Calculated properties

V2Rb2Cs2O7 in C2/m, no. 12
functional: DFT (r2SCAN)
electron effective mass along b: 3.9 m₀
effective mass of electrons at an angle of 8° to the normal of the (100) plane: 4.5 m₀
electron effective mass along a direction 8° from [001]: 8.5 m₀

PdCu5Cl12 in P-1, no. 2
functional: hybrid DFT (HSE06)
computed electronic band gap: 2.4 eV

AlCd2AgSe4 in I-42m, no. 121, at 300 K
functional: r2SCAN+rVV10
phonon frequency below which 50% of the heat is carried for a grain size of 100 nm: 29 cm-1
phonon frequency below which 90% of the heat is carried for a grain size of 100 nm: 86 cm-1

tetragonal silicon disulfide in I-42d, no. 122, at 3 GPa
functional: DFT-PBEsol
electron effective mass: 0.42 m₀

CdTl2Br4 in Pbam, no. 55
functional: hybrid DFT (HSE06)
computed electronic band gap: 3.5 eV

Pt2Zn in P2/m
functional: DFT (r2SCAN)
average Bader volume per Pt atom: 16.9 Å3
average Bader volume per Zn atom: 10.0 Å3

SrNbO2N (strontium niobium oxynitride) in Ima2, no. 46
functional: hybrid DFT (HSE06)
computed smallest direct gap: 1.37 eV
computed band gap including spin-orbit coupling: 1.37 eV
experimental value: SrNbO2N (alloy, I4/mcm): band gap = 1.9 eV (optical absorption edge); SrNbO2N (perovskite, I4/mcm): band gap = 1.8 eV (powder, UV-vis diffuse reflectance spectroscopy)

CuRh2Mg2Sc5 in P4/mbm, no. 127
functional: DFT (r2SCAN)
unscreened Drude plasma energy: 2.83 eV
minimum unscreened plasma energy over polarizations: 2.29 eV
lowest-energy plasmon: 12.07 eV
Q_LSP (−ε′/ε″) at 633 nm: 0.31
solar-weighted absorptance of an optically thick sample: 41 %
T_vis of a 10 nm film: 34 %